Calculated properties

Task: estimate the r2SCAN meta-GGA result for ScTi3Pd6 (space group P21/m).
Answer: magnetic moment 0.00 μB per atom

Task: estimate the r2SCAN meta-GGA result for SrCaAlTaO₆ (space group Pc).
Answer: magnetic moment 0.00 μB per atom

Q: What does r2SCAN meta-GGA give for Pd₂Au₃In₂ (space group C2/m)?
A: The resistivity times mean free path along worst axis is 14.3 ×10⁻¹⁶ Ω m².

Q: What does r2SCAN+rVV10 give for CsCe(BO₃)(CO₃) (space group P2/c)?
A: The density is 4.52 g/cm³ and the cohesive energy is 6.18 eV/atom.

Q: What does r2SCAN+rVV10 with HSE06 band edges give for a cadmium self-interstitial in CdZnSe₂ (space group Cm) (in the growth that favours it most) (remark: further charges may be stable)?
A: The formation energy with Fermi level in mid gap is 1.30 eV.

Q: What does HSE06 hybrid DFT give for chalcopyrite CdGeAs2 (space group I-42d) (on the r2SCAN+rVV10 structure)?
A: The theoretical band gap is 0.52 eV.
Experimentally, CdGeAs2 (I-42d) has a band gap of 0.53 eV.

Task: estimate the r2SCAN with HSE06 band edges result for interstitial Ag in Ag4SiO4 (space group P42/n) (in equilibrium with the phases into which the crystal would decompose).
Answer: formation energy with Fermi level at valence band top (charge 0) 2.26 eV

Task: estimate the r2SCAN meta-GGA result for CdPdF₆ (space group R3̄).
Answer: field gradient Vzz (Cd) -1.46 ×10²¹ V/m², field gradient's asymmetry (Cd) 0.00, field gradient Vzz (F) 22.2 ×10²¹ V/m² and field gradient's asymmetry (F) 0.21

Task: estimate the r2SCAN meta-GGA result for Mn6FeSnN2 (space group Fm-3m).
Answer: formation energy -0.26 eV per atom

Q: What does HSE06 hybrid DFT give for AcInIO6 (space group P312)?
A: The sizes of the largest moments within atomic spheres (O) is 0.13 μB and the sizes of the largest moments within atomic spheres (I) is 0.11 μB.

Q: What does r2SCAN meta-GGA give for LaNbIr₂Al (space group I4̄m2)?
A: The unscreened plasma energy of free electrons is 3.38 eV, the least unscreened plasma energy over polarisations is 2.89 eV, the lowest plasmon is 14.88 eV, the sunlight absorbed by an opaque piece is 45 %, the daylight through a 10 nm film is 26 % and the width of hyperbolic range is 0.00 eV.

Task: estimate the r2SCAN meta-GGA result for Li₄TlF₇ (space group F4̄3m).
Answer: electron effective mass 0.89 electron masses

Task: estimate the r2SCAN meta-GGA result for a neutral In vacancy (12-fold site) in CaIr2In7 (space group I4/mmm) (30-atom cell).
Answer: mean outward shift of the defect site's first shell of neighbours -0.022 Å and largest shift of a host atom 0.048 Å

Task: estimate the r2SCAN meta-GGA result for Sr₂Rh₃ (space group Cmce).
Answer: nearest neighbours (Rh–Rh) 2.55 Å and nearest neighbours (Sr–Rh) 3.12 Å

Task: estimate the r2SCAN meta-GGA result for Fe2Pd8Pt (space group Immm).
Answer: formation energy -0.07 eV per atom

Task: estimate the r2SCAN+D3(BJ) result for a neutral aluminum-on-titanium antisite in TiAl₂Cl₈ (space group C2/c) (44-atom cell, from the pure elements).
Answer: formation energy 2.40 eV